Simulation summary

zinc-blende GaN by PBEsol -> average volume per atom 11.4 A^3/atom [measured: GaN (P63mc): volume = 11.52 Å³/atom (diffraction)]
Sn5C3Ge2 (No. 156) by PET-MAD-S 1.6 (machine-learned potential) -> wavenumber of the lowest-lying optical phonon at the Brillouin zone centre (negative if imaginary) 28.16 cm-1
ZB InP, -1.5% biaxial strain in the (001) plane by HSE06@PBE -> calculated smallest direct gap 1.358 eV [measured: unstrained InP (cubic (-43m), F-43m): band gap = 1.35 eV]
TiTa2Ru3 (No. 123) by PBEsol -> elastic constant C33 348.9 GPa, elastic constant C44 90.28 GPa, ħω_p (directional average) 5.546 eV, Drude ħω_p (ab-plane component) 5.412 eV, bare c-axis plasma frequency ω_p,c 5.804 eV, ρ × λ (directional average) 7.552 10⁻¹⁶ Ω m²
RbNdTe4 (No. 125) by r2SCAN (remark: 4f moments left out) -> magnetization M 0.00 μB/atom
BaPd2Pb2 (No. 129), wavelength: 532, thickness: 10 by PBEsol -> C* (CIE L*C*h) 18, fraction of incident solar radiation absorbed by a flat surface 38 %, T_vis (daylight, 10 nm thick film) 46 %, width of the photon-energy interval showing hyperbolic behaviour 0.00 eV, reflectance difference between polarizations at 532 nm 1 points
Rb2KAs (No. 225) by r2SCAN+rVV10 -> average volume per atom 35.8 A^3/atom
IrAgCu2 (No. 156) by PET-OMAD-S (machine-learned potential) -> E_f 0.17 eV per atom